At the DFT (PBEsol) level, YLuTa₂O₈ (space group C2) (remark: without LO-TO splitting) shows a highest-frequency Γ mode without LO–TO splitting of 807 cm⁻¹.

At the vdW-DF2 level, Hg₂Cd₃S₄Se (space group R3m) (biaxial ε_∥ = +3%, (0001) plane) shows a lowest ω_opt(Γ) (< 0 if imaginary) of 17.94 cm⁻¹.

According to DFT (PBEsol), Ni-site Cu (site 2 of 3) in Pt₅Ni₇ (space group C2/m) (sublattice concentration 1/21) has a ΔE_sub of 0.0 eV.

At the r2SCAN meta-GGA level, Ga₇Al₃ (space group P1̄) shows a maximum ρλ over the transport axes of 10.7 ×10⁻¹⁶ Ω m².

According to r²SCAN+D3(BJ), LiNCO (space group Cmcm) has a heat of formation of -1.1 eV/atom.

According to r2SCAN meta-GGA, Ba₂InGa (space group Amm2) has a 4s orbital population per Ga atom (occupied states) of 1.4, an occupied Ga 4s band center relative to the Fermi level of -5.72 eV, a 4p orbital population per Ga atom (occupied states) of 2.8 and an occupied Ga 4p band center relative to the Fermi level of -1.44 eV.

At the r2SCAN meta-GGA level, Sr₂Rh₂Ga (space group C2/c) shows a C11 of 104 GPa, a C12 of 47.4 GPa, a C13 of 61.2 GPa, a C22 of 89.2 GPa, a C23 of 46.3 GPa and a C33 of 115 GPa.

According to r2SCAN meta-GGA, GdZnSn₂ (space group P4/nmm) has a maximum integrated spin magnetization within an atomic sphere of 7.16 Bohr magnetons.

At the r²SCAN+U level, the random-alloy phase of NiₓCo₁₋ₓO (x = 0.75) (space group Fm3̄m) shows an alloy mixing energy E_mix of 3.1 meV per atom, a symmetric Margules parameter W of 0.033 eV per shared site, a calculated density of 6.69 g/cm^3 and a relative volume of mixing ΔV_mix/V_Vegard of 0.0 %.

At the r²SCAN+U level, Ba₃LaMo₃O₁₂ (space group P1̄) shows a spin-spiral energy gain over the lowest collinear state of 1.6 meV per magnetic atom, a spin-spiral twist rate q of 183 ° per nm, a spin-spiral wavelength λ of 20 Å and a deviation from collinearity of the nearest mutually rotated spins in the spin spiral of 79 °.

At the r²SCAN+rVV10 level, Cu₂ZnSnTe₃Se (space group Cm) shows a partial DOS of Cu 3d states at E_F per eV and Cu atom of 0.026, a partial DOS of Zn 3d states at E_F per eV and Zn atom of 0.001, a partial DOS of Sn 5s states at E_F per eV and Sn atom of 0.005, a partial DOS of Sn 5p states at E_F per eV and Sn atom of 0.002, a partial DOS of Te 5s states at E_F per eV and Te atom of 0.001 and a partial DOS of Te 5p states at E_F per eV and Te atom of 0.031.

At the HSE06 hybrid DFT level, Ca₂MnVO₆ (space group P1̄) shows a maximum absolute local magnetic moment on Mn (atomic-sphere integration) of 3.27 Bohr magnetons.

At the HSE06 hybrid DFT level, KBiScOsO₆ (space group P2₁) shows a computed bandgap energy of 1.9 eV.

According to r2SCAN meta-GGA, GaO (space group Aea2) (temperature: 300) has a lattice thermal conductivity along [001] at 300 K obtained by solving the BTE with r2SCAN force constants of 26.04 W/(m·K).

At the PBEsol+DMFT level, RhCo₄ (space group C2/m) shows a largest local d moment surviving at long times in the paramagnet of 0.740 Bohr magnetons, a largest instantaneous d-shell moment m_inst of 1.626 Bohr magnetons and a mass enhancement m*/m of 2.106.

According to DD-RSH-CAM, Sc-site Mg in calcite-type ScBO₃ (remark: further charges may be stable) has a trap level E_t − E_v (0/−) of 2.04 eV and a trap depth E_c − E_t (0/−) of 6.34 eV.

At the MVS level, Ag₃SbO₄ (space group R3c) shows a mean density of states in a window of roughly ±0.4 eV centred on E_F of 0.348 states/eV per atom.

According to r²SCAN + spin-orbit coupling, electron transport in YMgTl (space group P6̄2m) (remark: The undoped crystal's own electrons and holes change the coefficient by 10 μV/K or more up to 10²⁰ per cm³ at 300 K, up to 10²¹ at 600 K and up to 10²¹ at 900 K, and the second set's often at heavier doping and lower temperature too. Those values hang on the overlap, and on giving electrons and holes the same relaxation time. r2SCAN can close a real gap. HSE06 gives these bands no gap) has a S (600 K, doping 1e+18 cm⁻³) of -35 uV/K, a S (600 K, doping 1e+19 cm⁻³) of -36 uV/K, a S (600 K, doping 1e+20 cm⁻³) of -44 uV/K and a S (600 K, doping 1e+21 cm⁻³) of -64 uV/K.

At the LMBJ level, VSbO5 (space group C2/c) shows a hole eff. mass (directional harmonic avg.) of 5.023 m0.

Experiment gives AlSb (sphalerite, F-43m) a formation enthalpy of -12.44 kcal/mol (298 K, extrapolated from 800 K with constant ΔCp, solid-electrolyte emf). According to HSE06+D3, wurtzite AlSb (space group P6₃mc) has a heat of formation of -0.2 eV/atom.

At the r2SCAN meta-GGA level, Y₄Ni₂InSn₄ (space group C2/m) shows an ε″ (interband, 3 eV) of 15 and an ε″ (interband, 5 eV) of 8.2.

At the r2SCAN meta-GGA level, BaSr₂Au₉ (space group R3̄m) shows a d_NN(Au–Au) of 2.85 Å, a minimum strontium–gold bond distance d_min of 3.32 Å and a minimum barium–gold bond distance d_min of 3.33 Å.

According to r²SCAN+rVV10, Ag4GeTe3 (space group Cc) has a C46 of -3.2 GPa.

According to r2SCAN meta-GGA, Ag₂HgSiSe₂S₂ (space group C2) (remark: without LO-TO splitting) has a highest-frequency Γ mode without LO–TO splitting of 503 cm⁻¹.

In experiments on CdO (rocksalt, Fm-3m), the highest zone-centre phonon is 262 cm⁻¹ (infrared measurements). At the r2SCAN meta-GGA level, CdO (space group P6₃/mmc) (remark: without LO-TO splitting) shows a highest-frequency Γ mode without LO–TO splitting of 383 cm⁻¹.

According to r²SCAN+rVV10 shifted to the HSE06 gap, Ge₄TeSe₃ (space group Pmn2₁) has a refractive index n along [100] at λ = 589 nm of 5.35, a b-axis refractive index at 589 nm of 4.44 and a refractive index for 589 nm light polarised parallel to the c-axis of 5.54.

At the HSE06 + spin-orbit coupling level, electron transport in Sr₃Pt₂O₆ (space group C2/c) (remark: The electrons are so heavy that they may hop rather than move in bands, which the calculation assumes) shows a S (300 K, doping 1e+18 cm⁻³) of -753 uV/K, a S (300 K, doping 1e+19 cm⁻³) of -555 uV/K, a S (300 K, doping 1e+20 cm⁻³) of -356 uV/K and a S (300 K, doping 1e+21 cm⁻³) of -158 uV/K.

According to MS2, TaNbS₄ (space group I4₁md) has a mean density of states in a window of roughly ±0.4 eV centred on E_F of 0.517 states/eV per atom.

At the r2SCAN meta-GGA level, a random alloy of Ta2.25Ru0.75N5 (space group Cmcm) shows a mean atomic volume of 13 A^3/atom.

At the r2SCAN meta-GGA level, Y6WO12 (space group R-3) (+3% biaxial strain in the (11-20) plane, other dimensions held) shows a lowest ω_opt(Γ) (< 0 if imaginary) of 94.68 cm⁻¹, a mean electronic dielectric constant ε_∞ of 4.159 and a long-wavelength refractive index n_∞ averaged over polarisation directions of 2.039.

At the r²SCAN+rVV10 level, 4H SiC (0001)A with a P3̄m1 PtS₂ (0001) overlayer shows a minimum interfacial distance of 2.29 Å.

According to r²SCAN+U shifted to the HSE06 gap, Rb2MnO4 (space group Pnma) has a computed onset–gap separation (E_onset − E_gap) of 0.19 eV, a direct absorption edge (α = 10 μm⁻¹) of 3.74 eV, an α at 589 nm (direct transitions only) of 1.4 per μm and an ideal solar cell efficiency for a 0.5 μm thick absorber with direct absorption only of 10.0 %.